tetragonal Al4InZn3Sr2 (space group P-4m2, No. 115) / r²SCAN / volume 21.6 Å³ per atom
trigonal Mo5NbN3 (space group P3m1, No. 156) / r2SCAN+SOC / volume 12.2 Å³ per atom
triclinic Bi2SrB4O10 (space group P-1, No. 2) / r²SCAN / volume 12.3 Å³ per atom
body-centered cubic potassium metal / HSE06+D3 / volume 68.4 Å³ per atom [experiment: volume 72.23 Å³/atom (78 K, diffraction)]
rhombohedral CoFe6 (space group R-3m, No. 166) / r²SCAN / volume 11.5 Å³ per atom
rhombohedral CeRb2Te3O12 (space group R-3m, No. 166) / r²SCAN / volume 16.2 Å³ per atom
zinc-blende CdTe (space group F-43m) / r²SCAN / volume 35.2 Å³ per atom [experiment: volume 34.01 Å³/atom (diffraction)]
triclinic C8H24Cl2CuN4O8 (space group P-1, No. 2) / r2SCAN+rVV10 / volume 8.4 Å³ per atom [experiment: volume 9.29 Å³/atom (297 K, diffraction)]
orthorhombic CdSr2P2 (space group Cmc2_1, No. 36) / r²SCAN / volume 27.1 Å³ per atom
Y2CoAl8 (space group P4/mmm) / r²SCAN / volume 17.8 Å³ per atom
hexagonal K4P2O7 (TKPP) (space group P6_3/mmc, No. 194) / r²SCAN / volume 17.4 Å³ per atom
orthorhombic Sc2TeSe2 (space group Fddd, No. 70) / r2SCAN+rVV10 / volume 25.9 Å³ per atom
orthorhombic WNb2Ge6 (space group C222, No. 21) / r²SCAN / volume 15.8 Å³ per atom
NaLiNpSe3 (space group P21/m) / r2SCAN+rVV10 / volume 24.1 Å³ per atom
tetragonal Co2Fe3 (space group I4/mmm, No. 139) / MACE-MPA-0 (machine-learned potential) / volume 11.7 Å³ per atom
orthorhombic IrNi3 (space group Pmm2, No. 25) / r²SCAN / volume 11.7 Å³ per atom
W (space group Ibam) / MACE-MPA-0 (machine-learned potential) / volume 16.6 Å³ per atom [experiment: W (Im-3m): volume 15.85 Å³/atom (diffraction)]
monoclinic Al2Mg2Ca3Li2N6 (space group P2_1/c, No. 14) / r2SCAN+rVV10 / volume 11.9 Å³ per atom
LiTh2N3 (space group Immm) / GGA-PBEsol / volume 14.1 Å³ per atom
In4Ga3Sn2 (space group C2/c) / r²SCAN / volume 24.5 Å³ per atom
cubic BiMnO3 (space group Pm-3m, No. 221) / AM05 / volume 11.4 Å³ per atom
orthorhombic ReO2 (rhenium dioxide) (space group Pbcn, No. 60) / r²SCAN / volume 10.4 Å³ per atom [experiment: volume 10.41 Å³/atom (diffraction)]
orthorhombic SrO2 (strontium peroxide) (space group Immm, No. 71), under 2.5 GPa / GGA-PBEsol / volume 14.6 Å³ per atom [experiment: SrO2 (I4/mmm) at ambient pressure: volume 13.76 Å³/atom (diffraction)]
orthorhombic Co2Fe2MnSc (space group Imm2, No. 44) / r2SCAN+rVV10 / volume 13.3 Å³ per atom